First-principles data

Ni8Al2Sn (C2/m)
functional: DFT-r2SCAN
cell volume per atom: 11.7 Å³ per atom

Na2Li2Cl3Br (P4/mmm)
functional: BEEF-vdW
cell volume per atom: 21.5 Å³ per atom

Zn3Al2Te6 (R3)
functional: MACE-MPA-0 (machine-learned potential)
cell volume per atom: 31.6 Å³ per atom

Sr3In2O6 (I4/mmm)
functional: DFT-HSE06
cell volume per atom: 15.8 Å³ per atom

Sn0.057Zn0.943Se (F-43m), substitutionally disordered alloy
functional: DFT-r2SCAN
cell volume per atom: 23.3 Å³ per atom

SrCrS2 (P4/nmm)
functional: DFT-r2SCAN
cell volume per atom: 22.9 Å³ per atom

Na4Sc3PaSe8 (R-3m)
functional: DFT-r2SCAN
cell volume per atom: 23.9 Å³ per atom

W2NiB2 (Immm)
functional: DFT (LDA)
cell volume per atom: 10.0 Å³ per atom

Al2Ga2AsSb3 (Pmm2)
functional: DFT-PBEsol
cell volume per atom: 27.2 Å³ per atom

Ag2InAlS2Se2 (C2)
functional: DFT-r2SCAN
cell volume per atom: 24.5 Å³ per atom

MgCdZnS3 (P3m1)
functional: DFT-r2SCAN
cell volume per atom: 22.5 Å³ per atom

hexagonal Fe3Sn
functional: SevenNet-0 (machine-learned potential)
cell volume per atom: 13.9 Å³ per atom
experiment: volume 13.98 Å³/atom (diffraction)

Ag7Cu (R-3m), -1% biaxial strain in the (0001) plane
functional: DFT-PBEsol
cell volume per atom: 15.9 Å³ per atom

CdTl4P4S (R3m)
functional: DFT-HSE06
cell volume per atom: 27.0 Å³ per atom

ZnSnP14 (Pnma)
functional: DFT-PBEsol
cell volume per atom: 19.3 Å³ per atom

DyAuIn (P-62m)
functional: DFT-r2SCAN
cell volume per atom: 22.6 Å³ per atom
experiment: volume 22.18 Å³/atom (diffraction)

As2Se3 (arsenic triselenide) (P-3m1), at 1 GPa
functional: rev-vdW-DF2
cell volume per atom: 23.0 Å³ per atom
experiment: As2Se3 (P21/c) at ambient pressure: volume 25.93 Å³/atom (diffraction)

Rb2LiCrCl6 (P-3m1)
functional: r²SCAN+U+rVV10
cell volume per atom: 24.4 Å³ per atom

LaYCu2O6 (R32)
functional: r²SCAN+D3(BJ)
cell volume per atom: 11.0 Å³ per atom

ErVF6 (Fm-3m)
functional: r²SCAN+U
cell volume per atom: 17.0 Å³ per atom

ScZr2Pd (Cmcm)
functional: DFT-r2SCAN
cell volume per atom: 21.1 Å³ per atom

Y2PdS (Cmcm)
functional: DFT-r2SCAN
cell volume per atom: 22.0 Å³ per atom

Mn3ZrS5 (Pmmm)
functional: r²SCAN+rVV10
cell volume per atom: 19.8 Å³ per atom

NaBaAsS3 (P21/c)
functional: r²SCAN+rVV10
cell volume per atom: 25.9 Å³ per atom